PBEsol on HSE06 bands with spin–orbit coupling predicts that rock-salt SrS (at 8 GPa) has an electron mobility averaged over all directions at room temperature of 91.92 cm² V⁻¹ s⁻¹ and a one-third of the trace of the hole mobility tensor at room temperature of 38.04 cm² V⁻¹ s⁻¹.
DFT (PBEsol) predicts that Li$_{3}$Ga$_{4}$ (R3m, #160) has a logarithmic average phonon frequency ω$_{log}$ of 17.5 meV, an intrinsic London penetration depth of 41 nm, a superconducting coherence length in the clean limit of 4040 nm and an electron–phonon coupling constant times mean square phonon energy of 199 meV².
r2SCAN+rVV10 predicts that O1-CoO2 (P-3m1) has a mean atomic volume of 10 Å³/atom. Experiment gives CoO2 (Cm) a volume of 10.12 Å³/atom (diffraction).
DFT-LDA predicts that GaAl$_{2}$P$_{2}$As (P3m1, #156) has a ΔH$_{f}$ of -0.5 eV atom⁻¹.
DFT (PBEsol) gives rock-salt NaCl (Fm-3m) (at 2 GPa) a Hill shear modulus of 18.39 GPa, a polycrystalline Young's modulus (Hill) of 47.09 GPa, a c$_{11}$ of 78.41 GPa, a c$_{12}$ of 14.43 GPa and a c$_{44}$ of 12.47 GPa. In experiments on NaCl (NaCl type, Fm-3m) at ambient pressure, the C12 is 12.7 GPa (single crystal). In experiments on NaCl (cubic, Fm-3m) at ambient pressure, the Young's modulus is 38 GPa (polycrystal, 293 K). In experiments on NaCl (rock salt, Fm-3m) at ambient pressure, the shear modulus is 14.5 GPa (300 K, Hill average of measured single-crystal elastic constants, Brillouin scattering). In experiments on NaCl (rock-salt, Fm-3m) at ambient pressure, the C44 is 12.6 GPa (single crystal, 293 K). In experiments on NaCl (rocksalt, Fm-3m) at ambient pressure, the C11 is 48.5 GPa.
r2SCAN+rVV10 predicts that Tl2TeO3 (P-3) has a magnetic moment of 0.0 μB/atom.
DFT (r2SCAN) predicts that Ga$_{2}$InP$_{3}$ (P3m1, #156) (-2.25% biaxial strain in the (0001) plane, other dimensions held) has a calculated bandgap of 1.5 eV.
DFT (r2SCAN) predicts that Tl$_{3}$ScF$_{6}$ (P4/mnc, #128) has a density ρ of 6.78 g/cm^3, a ΔE vs. competing phases of 11 meV per atom and a cohesive energy per atom of 4.41 eV atom⁻¹.
PET-OMat-S+D3(BJ) (machine-learned potential) predicts that an atomically thin sheet of Ga$_{2}$TeSe (R3m, #160) (1 layer) has a cleaving energy of 0.3 J/m2.
DFT (r2SCAN) predicts that LuUAs$_{2}$ (R-3m, #166) has a ΔH$_{f}$ of -1.5 eV atom⁻¹.
r2SCAN+rVV10 gives MgNi$_{2}$Sn$_{4}$ (I4/mcm, #140) a density ρ of 7.03 g/cm^3, a ΔE vs. competing phases of 150 meV per atom, a cohesive energy per atom of 3.69 eV atom⁻¹ and a D(E$_{F}$) of 0.42 per eV per atom.
the free ion's multiplets predicts that Eu$_{3}$PI$_{3}$ (Cc, #9) has a 300 K effective moment of the f-block ion in the free-ion limit of 7.9 μB.
DFT (PBE) gives LuAu$_{4}$Al$_{4}$ (P4/mmm, #123) a density ρ of 10.77 g/cm^3, a ΔE vs. competing phases of 107 meV per atom, a cohesive energy per atom of 3.81 eV atom⁻¹ and a D(E$_{F}$) of 0.35 per eV per atom.
DFT (r2SCAN) gives NaRuP (P4/nmm, #129) (no spin) a density ρ of 4.87 g/cm^3, a cohesive energy per atom of 4.27 eV atom⁻¹ and a D(E$_{F}$) of 0.21 per eV per atom.
DFT (r2SCAN) predicts that ScTi3S6 (R-3) has a density ρ of 3.38 g/cm^3, a ΔE vs. competing phases of 43 meV per atom, a cohesive energy per atom of 5.32 eV atom⁻¹ and a D(E$_{F}$) of 0.52 per eV per atom.
DFT (PBEsol) gives LiPb$_{2}$Sn (Fm-3m, #225) a min. optical phonon freq. at Γ (imag. as negative) of 54.91 cm^-1.
DFT (PBEsol) predicts that willemite-II Si$_{3}$N$_{4}$ (I-43d, #220) has a calculated maximum bandgap in the neighbourhood of the Fermi energy of 3.945 eV and a calculated energy gap between occupied and unoccupied states of 3.945 eV. Measurements on Si3N4 (amorphous) find a band gap of 5.0 eV (stoichiometric).
r2SCAN, of the electrons alone, at long wavelengths predicts that sulvanite-type Cu3TaSe4 (P-43m) has a birefringence Δn of 0.000 and a refractive index (RI) of 2.609.
hybrid DFT (HSE06) predicts that delta-UO$_{3}$ has a calculated direct band gap of 3.59 eV. When UO3 (P21) is measured, the band gap is 2.17 eV (experimental value quoted from Idriss).
DFT (PBEsol) predicts that Mo$_{2}$NH (R-3m, #166) has a logarithmic average phonon frequency ω$_{log}$ of 32.0 meV, an intrinsic London penetration depth of 46 nm, a superconducting coherence length in the clean limit of 40 nm, a spread of SC gap Δ(k) over the FS of 40 % and an electron–phonon coupling constant times mean square phonon energy of 1361 meV².
DFT (r2SCAN) gives RuAsTe (P21/c) a ΔE vs. competing phases of -50 meV per atom.
PBE+SOC predicts that Os (P6$_{3}$/mmc, #194) has an electronic density of states near the Fermi level (within about 0.2 eV) of 0.602 states/eV per atom and a mean Fermi velocity ⟨v$_{F}$⟩ of 7.691 10⁵ m/s.
DFT (r2SCAN) gives LuMgAl (P-62m, #189) a density ρ of 5.60 g/cm^3, a ΔE vs. competing phases of 5 meV per atom, a cohesive energy per atom of 3.50 eV atom⁻¹ and a D(E$_{F}$) of 0.18 per eV per atom.
DFT-LDA gives Ba$_{2}$HfZrO$_{6}$ (P4/mmm, #123) (at 1.5 GPa) an effective mass of electrons of 0.47 m0.
DFT (PBEsol) gives rock-salt SnSe a longitudinal wave velocity of the polycrystalline aggregate of 3.943 km/s, a polycrystalline shear wave velocity of 2.218 km/s and an elastic Debye temperature θ$_{D}$ of 247.2 K. Experimentally, SnSe (Pnma) has a transverse speed of sound of 1250 m/s (ultrasonic pulse echo) and a Debye temperature of 142 K (300 K, from elastic constants, from measured mean sound velocity, ultrasonic pulse-echo). Experimentally, SnSe (α, Pnma) has a longitudinal speed of sound of 2717 m/s.
DFT (PBE) gives PdPtAl (Pnma, #62) a density ρ of 12.27 g/cm^3, a ΔE vs. competing phases of -29 meV per atom, a cohesive energy per atom of 5.09 eV atom⁻¹ and a D(E$_{F}$) of 0.46 per eV per atom.
DFT (r2SCAN) predicts that RbCoZnP$_{2}$ (I-4m2, #119) has a density ρ of 4.25 g/cm^3, a cohesive energy per atom of 3.09 eV atom⁻¹ and a D(E$_{F}$) of 0.445 per eV per atom.
r2SCAN+D3(BJ) predicts that CdCl2-type CdBr$_{2}$ has a mean atomic volume of 29 Å³/atom.
DFT (PBEsol) predicts that Zn$_{2}$STe (P3m1, #156) (remark: doubtful: the gap is so narrow that the bands may be inverted) has an effective mass of electrons of 0.12 m0.
DFT (PBEsol) gives HfTaC$_{2}$ (P4/mmm, #123) (1 + 1 superlattice) an electronic density of states near the Fermi level (within about 0.4 eV) of 0.262 states/eV per atom, a Hill shear modulus of 215.3 GPa, a polycrystalline Young's modulus (Hill) of 520.2 GPa, a Drude plasma energy ħω_p averaged over directions of 6.550 eV, a Drude plasma frequency for light polarized in the basal plane of 6.409 eV and a c-axis unscreened plasma energy of 6.825 eV. When HfTaC2 (alloy, Fm-3m) is measured, the Young's modulus is 523.8 GPa.
hybrid DFT (HSE06) predicts that La$_{3}$Bi$_{5}$O$_{8}$Te$_{4}$ (Cm, #8) has a calculated direct band gap of 1.35 eV.
DFT (r2SCAN) gives ThNiSi (I4$_{1}$md, #109) a ΔH$_{f}$ of -0.8 eV atom⁻¹.